{"formula": "rhombohedral GaAlN₂", "sg": "R3m, #160", "xc": "r²SCAN+D4", "m_h* (harmonic average over directions) [mₑ]": 0.526}
{"formula": "CaMg2Sb2", "sg": "P-3m1", "case": "-1.5% biaxial strain in the (0001) plane", "experiment": "unstrained CaMg2Sb2 (P-3m1): volume 28.51 Å³/atom (diffraction)", "xc": "DFT (PBEsol)", "average volume per atom [Å3/atom]": 27}